First-principles data

r²SCAN+rVV10 predicts that UH8C14O6 [C2/m, No. 12] (remark: has imaginary modes; without LO-TO splitting) has a highest Γ-point phonon frequency of 3216 cm^-1. r²SCAN+U predicts that Sr2GaMoO6 (strontium gallium molybdenum oxide) [P2_1/c, No. 14] has a 4s orbital population per Ga atom (occupied states) of 0.5, an occupied Ga 4s band centre relative to the VBM of -7.88 eV, a 4p orbital population per Ga atom (occupied states) of 0.7, an occupied Ga 4p band centre relative to the VBM of -5.57 eV, a 4d orbital population per Mo atom (occupied states) of 3.5 and an occupied Mo 4d band centre relative to the VBM of -5.11 eV. r²SCAN gives SnTa3Se6 (tin tantalum selenide) [P6_3/mcm, No. 193] a resistivity × MFP, worst axis of 335 ×10⁻¹⁶ Ω m². r²SCAN predicts that MgScNpO6 (magnesium scandium neptunium oxide) [P-31c, No. 163] has a distance to the convex hull of 100 meV/atom, a crystal binding energy relative to isolated atoms of 6.01 eV/atom, a ρ of 6.13 g/cm^3 and a formation energy E_f calculated with spin–orbit coupling (SOC) of -3.044 eV/atom. r²SCAN gives AgZnGaS3 (silver zinc gallium sulfide) [Cm, No. 8] a conduction-band effective mass of 0.19 mₑ. r²SCAN gives BeCdSi2P4 [I-4] (at 300 K) a size of cubic forces relative to harmonic forces in per cent for classical thermal motion of 15, a four-phonon percentage of the total scattering rate of heat-carrying phonons of 6 and a coherences' conductivity κC as a percentage of total lattice thermal conductivity of 0.00. r²SCAN predicts that Cu3VTe3S [R3m] has a conduction-band effective mass of 2.10 mₑ. r²SCAN+rVV10 predicts that Mn2PS6 [P-31m] has a site-averaged Mn spin moment (incl. induced contributions) of 2.5 Bohr magnetons. r²SCANh gives Cs3Bi2CuS5 [R3m] a cell volume per atom of 29 Å³/atom. GGA-PBEsol predicts that intermetallic BaAuZn2 [R3m, No. 160] has a DOS within ~0.2 eV of EF of 0.533 states/eV per atom, an average electron speed at the Fermi level of 5.665 10⁵ m/s, a polycrystalline shear modulus in the Voigt-Reuss-Hill approximation of 16.96 GPa, a modulus of elasticity (Hill average) of 45.61 GPa, a stiffness matrix element C11 of 101.0 GPa and a stiffness matrix element C12 of 46.44 GPa. r²SCAN gives cubic CaAuBi an intraband plasma frequency Ωp of 1.7 eV, a Fermi-surface rms of the electron group velocity of 0.56 ×10⁶ m/s, a N(EF) for both spins of 0.10 per eV per atom, a λ of 0.09, a λtr of 0.10 and a λtr-weighted median phonon energy of 11 meV. r²SCAN gives HoCuGe [P63mc] a reflectance at 450 nm of 50 %, a reflectance at 550 nm of 62 %, a reflectance at 633 nm of 61 % and a reflectance at 650 nm of 61 %. r²SCAN+rVV10 gives Ba3Al2As4 (barium aluminum arsenide) [Pnma, No. 62] a modulus of rigidity of 24.8 GPa, a tensile modulus of 62.4 GPa, a Poisson's ratio σ of 0.26, a ρ of 4.88 g/cm^3, a bulk modulus of 42.5 GPa and a universal anisotropy index (5G_V/GR + KV/KR − 6) of 0.08. Experiment gives Ba3Al2As4 (orthorhombic) a density of 4.909 g/cm³ (200 K, from X-ray cell). GGA-PBEsol predicts that Sr2Ni2Ru2Si3Ge [C2] (-1.5% biaxial strain in the (001) plane) has a lowest Γ-point phonon frequency excluding acoustic modes (imaginary reported as negative) of 115.3 cm^-1. r²SCAN+rVV10 predicts that BaCaRh2Ge2 (barium calcium rhodium germanide) [P4mm, No. 99] has a bulk modulus B of 40 GPa. r²SCAN+rVV10 predicts that SrBi2Ta2O9 [Cmc21] has a cell volume per atom of 16 Å³/atom. As measured, it has a volume of 13.65 Å³/atom (diffraction).